DFT results

r²SCAN gives Ca₂YS₃ (space group No. 164) a density of 3.30 g/cm³, a cohesive energy of 5.24 eV/atom and a states at Fermi level of 0.214 per eV per atom.
r²SCAN predicts that Li₂MnOSe (space group No. 131) has a density of 4.17 g/cm³, an energy above competing phases of 8 meV/atom and a cohesive energy of 3.97 eV/atom.
r²SCAN predicts that Pd₂CuH₂ (space group No. 139) has a density of 9.89 g/cm³, an energy above competing phases of 17 meV/atom, a cohesive energy of 3.43 eV/atom and a states at Fermi level of 0.18 per eV per atom.
GGA-PBE predicts that Sn₃WO₆ (space group No. 146) has a density of 5.78 g/cm³, an energy above competing phases of 194 meV/atom and a cohesive energy of 5.12 eV/atom.
r2SCAN+U gives Li₈Mn₂Pt₃RuO₁₆ (space group No. 1) a density of 6.16 g/cm³ and an energy above competing phases of 63 meV/atom.
r2SCAN+rVV10 predicts that TlC₂O₂ (space group No. 12) has a density of 5.79 g/cm³, an energy above competing phases of 300 meV/atom and a cohesive energy of 5.35 eV/atom.
r²SCAN gives NaSbO₃ (space group No. 63) a density of 5.44 g/cm³, an energy above competing phases of 52 meV/atom and a cohesive energy of 4.17 eV/atom. As measured, NaSbO3 (R-3) has a density of 4.8 g/cm³ (powder, commercial grade, about 95% pure).
r²SCAN predicts that Rb₃K₈Ca₂H₇ (space group No. 139) has a density of 1.32 g/cm³, an energy above competing phases of 32 meV/atom, a cohesive energy of 1.74 eV/atom and a states at Fermi level of 0.32 per eV per atom.
GGA-PBE gives La₄AuSbO₄ (space group No. 65) a density of 6.97 g/cm³, an energy above competing phases of -54 meV/atom and a cohesive energy of 6.21 eV/atom.
r²SCAN gives Ca₂ZnF₆ (space group No. 68) a density of 3.73 g/cm³, an energy above competing phases of 14 meV/atom and a cohesive energy of 4.89 eV/atom.
r2SCAN+rVV10 gives Ti₂NbB₄Cl₂ (space group No. 164) a density of 4.65 g/cm³, an energy above competing phases of 45 meV/atom, a cohesive energy of 6.20 eV/atom and a states at Fermi level of 0.23 per eV per atom.
r²SCAN predicts that CsCdAlTe₃ (space group No. 1) has a density of 4.74 g/cm³.
optB86b-vdW predicts that LiClO₃ (space group No. 148) has a density of 2.56 g/cm³. When LiClO3 (phase not stated) is measured, the density is 2.631 g/cm³ (293 K).
r²SCAN predicts that Cu₃(OH)₂F₄ (space group No. 14) has a density of 4.71 g/cm³, an energy above competing phases of 15 meV/atom and a cohesive energy of 3.76 eV/atom.
r²SCAN predicts that Sr₃Ni₂O₅F₂ (space group No. 139) has a density of 5.43 g/cm³, an energy above competing phases of 51 meV/atom, a cohesive energy of 5.08 eV/atom and a states at Fermi level of 0.10 per eV per atom.
GGA-PBEsol gives LiPdGa2 (space group Fm-3m) a density of 7.455 g/cm³, a mean distance to the nearest neighbour of 2.635 Å, a lattice constant a of 6.084 Å and a mean distance from the Ga site to its 8 nearest neighbours of 2.635 Å. As measured, it has a = 6.055 Å (diffraction).
r²SCAN gives Ba₂RhO₄ (space group No. 139) a density of 6.86 g/cm³, an energy above competing phases of 10 meV/atom, a cohesive energy of 5.13 eV/atom and a states at Fermi level of 0.40 per eV per atom.
r²SCAN predicts that Ba₂CoNbO₆ (space group No. 225) has a density of 6.91 g/cm³ and a cohesive energy of 5.93 eV/atom.
r2SCAN+rVV10 predicts that TlAuS (space group No. 63) has a density of 9.22 g/cm³, an energy above competing phases of 44 meV/atom and a cohesive energy of 3.35 eV/atom.
r²SCAN gives K₂CuAlH₆ (space group No. 225) a density of 2.66 g/cm³, an energy above competing phases of 105 meV/atom, a cohesive energy of 2.47 eV/atom and a states at Fermi level of 0.06 per eV per atom.
r2SCAN+rVV10 gives LuOCl (space group No. 166) a density of 6.88 g/cm³, an energy above competing phases of -110 meV/atom and a cohesive energy of 6.33 eV/atom.
GGA-PBE predicts that HoAl3 (space group Pm-3m) has a density of 5.35 g/cm³, an energy above competing phases of 5 meV/atom and a states at Fermi level of 0.32 per eV per atom. Experimentally, it has a density of 5.324 g/cm³ (cubic, X-ray density).
r²SCAN predicts that MgBe₄S₅ (space group No. 5) has a density of 2.31 g/cm³, an energy above competing phases of 50 meV/atom and a cohesive energy of 4.43 eV/atom.
r²SCAN predicts that BaTh₂PN₅ (space group No. 140) has a density of 8.85 g/cm³, an energy above competing phases of 8 meV/atom and a cohesive energy of 6.08 eV/atom.